Calculated properties

BiGaCl in P-1 by HSE06 → theoretical bandgap 0.0 eV
alpha-strontium metasilicate, -1.5% equibiaxial strain in (010) by PBE0 → theoretical bandgap 7.2 eV
tetragonal Ta3In in P4/mmm, -1.2% equibiaxial strain in (100) by HSE06 → theoretical bandgap 0.0 eV
tetragonal Cs4AmO5 in I4 by r2SCAN → theoretical bandgap 0.8 eV
double perovskite Ba2LuOsO6 by HSE06 → theoretical bandgap 1.9 eV
orthorhombic NbRhIr4 in Cmmm by HSE06 → theoretical bandgap 0.0 eV
triclinic BaPd(IO3)4 in P1 by vdW-DF2 → theoretical bandgap 1.8 eV [experiment: band gap = 1.97 eV (UV-vis diffuse reflectance)]
beta-V2O5 in P21/m, -2.4% biaxial strain in the (001) plane by LDA → theoretical bandgap 1.6 eV [experiment: unstrained V2O5 (Pmmn): band gap = 2.3 eV]
monoclinic K4AsH in C2/c by HSE06 → theoretical bandgap 1.1 eV
triclinic C20H20F6O4PS12 in P-1, at 1 GPa by r2SCAN+D3(BJ) → theoretical bandgap 0.0 eV
rhombohedral LaAg3F12 in R-3c by HSE06 → theoretical bandgap 3.6 eV
rhombohedral Sr3V2O8 (strontium orthovanadate) in R-3m, +2% biaxial (10-10) strain at constant perpendicular cell length by LAK → theoretical bandgap 4.3 eV [experiment: unstrained Sr3V2O8 (R-3m): optical gap = 3.75 eV (powder, diffuse reflectance edge)]
monoclinic CuBSSe in Cc, at 16 GPa by HSE06 → theoretical bandgap 2.0 eV
hexagonal NaCaP in P-62m by GW (G0W0 from PBEsol) → theoretical bandgap 2.3 eV
tetragonal NbCu2 in I4/mmm, keeping the MoCu2 lattice by MS2 → theoretical bandgap 0.0 eV
rhombohedral SrScO2 in R-3m by r2SCAN → theoretical bandgap 0.0 eV